[experimental] InSb (sphalerite, F-43m, Z = 4, 298 K): volume of the unit cell = 271.9 Å³
[experimental] K3EuSi3H2O10 (Pnma, 76 atoms per cell, 293 K, diffraction): volume of the unit cell = 1072 Å³
[experimental] SiO2 (high cristobalite, Fd-3m, 24 atoms per cell, high-temperature cubic phase): volume of the unit cell = 362.5 Å³
[experimental] InFeO3 (P63/mmc, 10 atoms per cell, 296 K, diffraction): volume of the unit cell = 116.7 Å³
[experimental] CsTbCdTe3 (Cmcm, Z = 4, 293 K, diffraction): volume of the unit cell = 888.6 Å³
[experimental] Fe2Ge3 (P-4c2, 20 atoms per cell): volume of the unit cell = 278.8 Å³
[experimental] Te (A8, P3121, 3 atoms per cell): volume of the unit cell = 100.8 Å³
[experimental] CuH9C3NCl2O2 (P21/c, 72 atoms per cell, 273 K, diffraction): volume of the unit cell = 797.3 Å³
[experimental] BaY2CuO5 (Pnma, Z = 4, diffraction): volume of the unit cell = 492.2 Å³
[experimental] PtO2F6 (Ia-3, Z = 8, diffraction): volume of the unit cell = 1010 Å³
[experimental] Th2N2Bi (I4/mmm, Z = 2, X-ray diffraction): volume of the unit cell = 226.2 Å³
[experimental] MnSiO3 (P21/c, Z = 8, diffraction): volume of the unit cell = 455.6 Å³
[experimental] EuNiGe3 (BaNiSn3-type tetragonal, I4mm, Z = 2, 300 K, powder XRD): volume of the unit cell = 185.8 Å³
[experimental] PbTe (Fm-3m, 8 atoms per cell): volume of the unit cell = 270.3 Å³
[experimental] Al (fcc, Fm-3m, 4 atoms per cell): volume of the unit cell = 66.41 Å³
[experimental] BaGe2 (cubic SrSi2 type, P4332, 12 atoms per cell): volume of the unit cell = 325.7 Å³